Computed values

Calculations on orthorhombic IrAuGe2 (space group Pmn21) with PET-OMat-S (machine-learned potential) yield a volume of 17.4 Å³ per atom.
Calculations on tetragonal Ce3V2N6 (space group I4/mmm) with r²SCAN yield a volume of 12.9 Å³ per atom.
Calculations on RePS (space group Pmn21) with r²SCAN yield a volume of 15.2 Å³ per atom.
With SevenNet-l3i5 (machine-learned potential), we obtain for CaZn2Sb2 (space group P-3m1) (+1% biaxial strain in the (0001) plane) a volume of 26.5 Å³ per atom. In experiments on unstrained CaZn2Sb2 (P-3m1), the volume is 25.50 Å³/atom (diffraction).